{"formula": "Ca2YP", "sg": "Pmmn", "xc": "r2SCAN", "volume [Å³/atom]": 33.6}
{"formula": "TlVO(SO₄)₂", "sg": "P2₁2₁2₁, orthorhombic", "xc": "r2SCAN", "volume [Å³/atom]": 14.3}
{"formula": "NiAuIn", "sg": "Imma, orthorhombic", "xc": "r2SCAN", "volume [Å³/atom]": 18.3}
{"formula": "MoN", "sg": "Pnma", "xc": "r2SCAN", "volume [Å³/atom]": 10.1, "observed": "MoN (P63mc): volume = 10.01 Å³/atom (diffraction)"}
{"formula": "(NO)(CO₂)(BF₄)", "sg": "P2₁/m, monoclinic", "xc": "r2SCAN+rVV10", "volume [Å³/atom]": 12.7}
{"formula": "K₃TmSb₂", "sg": "Ibam, orthorhombic", "xc": "r2SCAN", "volume [Å³/atom]": 42.0}
{"formula": "Nb4RuRhAl6", "sg": "P-3m1", "xc": "MS1", "volume [Å³/atom]": 15.4}
{"formula": "Ca₂MgMn₂O₈·2H₂O", "sg": "P1̄, triclinic", "xc": "r2SCAN+U", "volume [Å³/atom]": 10.3}